crystal & space group & case & method & remark & result & experiment \\
\hline
TiPd4Pt & C2/m, monoclinic & - & r²SCAN & - & density of states at the Fermi level 0.61 per eV per atom & - \\
TiFeCoSi & F-43m, cubic & - & WC & - & net magnetization 0.2 μB/atom & saturation moment per atom 0.3108 μB (magnetometry) \\
RbBa2CrCl8 & P-1, triclinic & - & r²SCAN+U+rVV10 & - & electron effective mass at 14° from [1−11] 33 mₑ & - \\
Sb2TeS2 & R-3m & electrons & HSE06+SOC & - & Seebeck coefficient at 600 K and a carrier concentration of 1e+18 cm⁻³ -582 μV K⁻¹; Seebeck coefficient at 600 K and a carrier concentration of 1e+19 cm⁻³ -385 μV K⁻¹; Seebeck coefficient at 600 K and a carrier concentration of 1e+20 cm⁻³ -200 μV K⁻¹; Seebeck coefficient at 600 K and a carrier concentration of 1e+21 cm⁻³ -89 μV K⁻¹ & - \\
Tl3Fe2Cl9 & P-3m1, trigonal & - & HSE & - & computed minimum direct band gap 2.81 eV; computed band gap with SOC 2.72 eV & - \\
Ge4Se3S & P-1, triclinic & selenium on the germanium site (Se_Ge), 2i position, fractional coordinates 0.24, 0.62, 0.62 & r²SCAN+rVV10 with HSE06 band edges & further charges may be stable & zero-phonon line (ZPL) for electron capture at q = 0 0.77 eV; lattice relaxation energy for electron capture by the 0 charge state 0.45 eV; mean energy of the phonons coupled to electron capture by a center of charge 0 16 meV; lower-bound estimate of the Huang–Rhys parameter S for electron trapping in charge state 0 28.5; classical ΔE_b for nonradiative electron capture at charge 0 0.06 eV & - \\
LaGa2Al2 & I4/mmm, tetragonal & - & r²SCAN & without LO-TO splitting & maximum zone-center phonon frequency (no LO-TO splitting) 283 cm-1 & - \\
Sc2Mn2C3 & C2/m, monoclinic & - & r²SCAN & - & mean combined spin moment of each Mn atom and the polarization it induces 1.78 μB & - \\
CrSb (0001) (P63/mmc)/InSe (0001) (P63/mmc) interface & - & - & r²SCAN+rVV10 & this method failed a lab check: work of separation & work of separation W_sep 1.53 J/m2 & - \\
Sc3Rh4Zn & R-3m, rhombohedral & - & r²SCAN & - & formation energy from the elements -1.0 eV/atom & - \\
Pd2BiTe & Pbcm, orthorhombic & - & r²SCAN & - & density of states at the Fermi level 0.44 per eV per atom & - \\
KTl2Co2F7 & C2, monoclinic & - & r²SCAN+U shifted to the HSE06 gap & - & direct absorption onset at α = 1 μm⁻¹ 4.53 eV; computed E_onset − E_g 0.29 eV; direct absorption onset at α = 10 μm⁻¹ 5.13 eV; linear absorption coefficient (direct transitions, 589 nm) 0.00 per μm; ideal PCE at 0.5 μm absorber thickness (direct transitions only) 0.0 % & - \\
SrPtAuSn2 & P4/nmm & - & r²SCAN & - & lightness (L*) 83; colour parameter a* -2; b* (CIELAB color) 7; chroma (C*_ab) 7 & - \\
Sc2PdAg & P4/mmm, tetragonal & - & r²SCAN & - & formation energy from the elements -0.6 eV/atom & - \\
(121)-oriented Y4NiS3 surface & P2/c, monoclinic & without spin polarization & r²SCAN & - & surface energy γ 0.8 J/m2 & - \\
Sr3Ru4O12 & I4/mmm, tetragonal & - & r²SCAN & - & net magnetization 0.5 μB/atom & - \\
B8O & Cm, monoclinic & - & r²SCAN & - & second-order elastic constant C11 487 GPa; second-order elastic constant C12 74.4 GPa; second-order elastic constant C13 51.6 GPa; second-order elastic constant C22 520 GPa; second-order elastic constant C23 88.0 GPa; second-order elastic constant C33 515 GPa & - \\
MnPd4Zn & C2/m, monoclinic & - & r²SCAN & - & manganese 3d density of states at the Fermi energy per eV per manganese atom 0.16; palladium 4d density of states at the Fermi energy per eV per palladium atom 0.23; zinc 3d density of states at the Fermi energy per eV per zinc atom 0.007 & - \\
NaLiO2 & P63/mmc, hexagonal & - & r²SCAN & - & lowest optical-branch frequency at the BZ center (negative for an imaginary mode) 102.3 cm-1; one-third of the trace of the high-frequency dielectric tensor 2.526; zero-frequency electronic refractive index (directional average) 1.589 & - \\
Ba2BiAlS5 & Pnma, orthorhombic & - & r²SCAN+rVV10 & - & average partial charge on barium by Bader partitioning 1.51 e; average partial charge on bismuth by Bader partitioning 1.35 e; average partial charge on aluminum by Bader partitioning 2.33 e; average partial charge on sulfur by Bader partitioning -1.34 e & - \\
olivine-type lithium tetraiodozincate & - & - & r²SCAN+rVV10 & - & average phonon frequency of the Li atoms 191 cm-1; average phonon frequency of the Zn atoms 137 cm-1; average phonon frequency of the I atoms 75 cm-1 & - \\
Hf2Ni2InBi & I-42d, tetragonal & - & r²SCAN & - & longitudinal e_max 0.25 C/m2; maximum longitudinal piezoelectric strain coefficient 1.8 pC/N; largest shear component of the piezoelectric strain tensor 3.1 pC/N; unsigned hydrostatic piezo coefficient d_h 0.0 pC/N; highest longitudinal piezoelectric coefficient g 7.8 mV m/N; max. thickness-mode k² 0.1 % & - \\
Hf2RhAu & P4/mmm, tetragonal & - & r²SCAN & - & EFG asymmetry parameter η at the Hf site 0.00; EFG asymmetry parameter η at the Rh site 0.00 & - \\
TiGe3O8 & P-4m2, tetragonal & - & r²SCAN & - & one-third of the trace of the high-frequency dielectric tensor 2.385; zero-frequency electronic refractive index (directional average) 1.544; birefringence n_∥ − n_⊥ relative to the optic axis 0.002 & - \\